Laboratory data

Researchers measured GeO2 (quartz type, P3121, Z = 3) and found that its volume of the conventional unit cell is 120.9 Å³. Researchers measured CdSiAs2 (chalcopyrite, I-42d, 16 atoms per cell, 298 K) and found that its volume of the conventional unit cell is 376.8 Å³. When H8C4N2O (P21/c, Z = 4, 298 K, diffraction) is measured, the volume of the conventional unit cell is 503.5 Å³. When Ca3Ru2O7 (orthorhombic bilayer Ruddlesden-Popper, Bb2_1m setting, Cmc21, Z = 4, single crystal, 295 K, Bb2_1m setting, single-crystal X-ray diffraction) is measured, the volume of the conventional unit cell is 582.7 Å³. Researchers measured Ag3PO4 (P-43n, Z = 2) and found that its volume of the conventional unit cell is 217.4 Å³. Researchers measured ZnFe2O4 (spinel, Fd-3m, 56 atoms per cell, 948 K, formed by heating natural sphalerite in air, in-situ XRD) and found that its volume of the conventional unit cell is 610.9 Å³. Researchers measured SbTeI (C2/m, 12 atoms per cell, diffraction) and found that its volume of the conventional unit cell is 415.5 Å³. Researchers measured U2CoH16O8F10 (P21/c, Z = 2, 294 K, diffraction) and found that its volume of the conventional unit cell is 693.9 Å³. When Zr3SnC2 (P63/mmc, Z = 2) is measured, the volume of the conventional unit cell is 194.2 Å³. Researchers measured Gd (hcp, P63/mmc, 2 atoms per cell, 293 K, X-ray diffraction) and found that its volume of the conventional unit cell is 66.15 Å³. When EuNi2P4 (Fddd, Z = 8, powder XRD) is measured, the volume of the conventional unit cell is 933.8 Å³. When Sm2Tl (P63/mmc, 6 atoms per cell, diffraction) is measured, the volume of the conventional unit cell is 174 Å³. Researchers measured KPH2O4 (I-42d, Z = 4, diffraction) and found that its volume of the conventional unit cell is 384.8 Å³. Researchers measured Dy2Be2GeO7 (P-421m, Z = 2, 300 K, powder XRD) and found that its volume of the conventional unit cell is 264 Å³. When Y2WO6 (P212121, 72 atoms per cell, diffraction) is measured, the volume of the conventional unit cell is 936.9 Å³. Researchers measured Ta2CS2 (R-3m, hexagonal axes, 15 atoms per cell, powder) and found that its volume of the conventional unit cell is 238.1 Å³.